Simulation summary

Calculations on wurtzite boron phosphide(11-20) (11.2 Å slab) with GGA-PBEsol yield a surface IP of 5.46 eV.
Calculations on a neutral V_Li center in a sheet of LiOH (lithium hydroxide) (24-atom simulation cell) with HSE06@PBE yield an IP of 6.79 eV.
With PBE+D4, we obtain for Al4 As1 P2 Sb1(010) (No. 8) (10.1 Å slab) a surface IP of 5.32 eV.
With r²SCAN, we obtain for Al1 B1 Ga1 P3(010) (No. 44) (7.2 Å slab) a surface IP of 5.24 eV.
Calculations on the (010) surface of Cd3SeTe2 (Imm2) (13.5 Å film) with LAK yield a surface IP of 5.60 eV.
Calculations on Cu1 Nb1 O3(100) (No. 12) (10.2 Å slab) with AM05 yield a surface IP of 5.66 eV.
With SCAN, we obtain for Na2 S3 Zn2(010) (No. 14) (10.6 Å slab) a surface IP of 5.21 eV.
Calculations on a 2D slab of GaTe (gallium telluride) (No. 160) (1-layer slab) with HSE06@PBE yield a surface IP of 5.66 eV. Experiment gives GaTe (C2/m) a surface ionisation energy of 4.95 eV.
With PBE+D3(BJ), we obtain for a 2D slab of Bi2 Mn1 Te4 (bilayer, parallel stacking, Te over Te) an IP of 4.58 eV.
With PBE+D3, we obtain for a (001) film of SiO2 (about 7 Å thick, with S for the outermost O) an IP of 7.06 eV.
Calculations on Al1 N4 Sc1 Y2(11-20) (No. 160) (4.9 Å slab) with DFT-LDA yield a surface IP of 3.22 eV.
With HSEsol, we obtain for Al1 As1 In2 P2(11-20) (No. 156) (4.1 Å slab) a surface IP of 5.96 eV.
With GGA-PBEsol, we obtain for the (101) surface of Gd2O2Se (I4/mmm) (10.9 Å film) a surface IP of 3.22 eV.
Calculations on hexagonal lanthanum oxide(0001) (No. 164) (12.4 Å slab) with PBE+D4 yield a surface IP of 5.57 eV.
With PBE+D3(BJ), we obtain for orthorhombic lithium thiogallate(100) (13.1 Å slab) a surface IP of 6.09 eV.
Calculations on C1 La1 Li3 Se1(11-20) (No. 156) (4.0 Å slab) with GGA-PBEsol yield a surface IP of 2.97 eV.
Calculations on La1 O6 Ta1 Ti1(11-20) (No. 149) (5.3 Å slab) with GGA-PBE yield a surface IP of 6.95 eV.
Calculations on chalcopyrite copper gallium diselenide(110) (5.9 Å slab) with GGA-PBEsol yield a surface IP of 5.33 eV.
With GGA-PBE, we obtain for a sheet of BiSbTe3 an IP of 5.10 eV.
Calculations on a 2D slab of CdI2-type hafnium diselenide (5L) with PBE0@PBE yield a surface IP of 6.25 eV.
Calculations on alpha-cristobalite-like carbon dioxide(100) (4.0 Å slab) with HSE06@PBE yield a surface IP of 9.39 eV.
With GGA-PBE, we obtain for wurtzite cadmium selenide(10-10) (No. 186) (3.7 Å slab) a surface IP of 5.53 eV. In experiments on CdSe (P63mc), the surface ionisation energy is 6.6 eV (photoemission threshold).
With DFT-LDA, we obtain for a 2D slab of Y2Se3 (yttrium(III) selenide) (No. 166) (1-layer slab) a surface IP of 6.85 eV.
With GGA-PBEsol, we obtain for a 2D slab of Bi3 Sb1 Te6 (remark: doubtful) an IP of 5.32 eV.